composition	volume of the conventional unit cell (lab-measured) [Å³]
Mg3NF3 (Pm-3m, 7 atoms per cell, diffraction)	74.94
EuH12Cl3O6 (P2/c, Z = 2, 293 K, diffraction)	498.5
Cu3AsSe4 (I-42m, Z = 2, 298 K)	339.9
V3As (Pm-3n, 8 atoms per cell, powder)	107.2
NaSr2CrF8 (P21/c, 48 atoms per cell, diffraction)	667.5
C6O2NBrF4 (Pna21, Z = 4, 93 K, diffraction)	761.6
HoCr2Al20 (CeCr2Al20 type, Fd-3m, 184 atoms per cell)	2980
Tb3In5S12 (P21/m, Z = 2, diffraction)	905.5
KThCuS3 (Cmcm, Z = 4)	595.7
GaPO4 (P3121, 18 atoms per cell, 173 K, diffraction)	226.9
Ba3TaGa3Si2O14 (P321, 23 atoms per cell, 298 K, diffraction)	326
CsAgF3 (tetragonal distorted perovskite, I4/mcm, Z = 4)	358.8
MnO2 (Pnma, Z = 4, diffraction)	118.3
SrCu3Ti4O12 (cubic double perovskite, Im-3, 40 atoms per cell, ceramic, X-ray diffraction)	406
Nd4MnSe6O (P63mc, 24 atoms per cell, diffraction)	549.7
HoCoO3 (Pnma, Z = 4, diffraction)	205.5
YVO4 (zircon, I41/amd, Z = 4, single crystal)	320.1
Co2TiAl (L21 Heusler, Fm-3m, Z = 4, polycrystal, X-ray Debye-Scherrer)	199.8
La3InC (Pm-3m, Z = 1)	140.4
PtO2 (α, CdI2 type, P-3m1, 3 atoms per cell, powder X-ray diffraction)	34.63
NbPO5 (Pnma, 28 atoms per cell, diffraction)	399
Li2CaGeO4 (I-42m, Z = 2)	174.3
LiGa (NaTl type, Fd-3m, 16 atoms per cell)	237.2
CdO (Fm-3m, 8 atoms per cell, diffraction)	103.8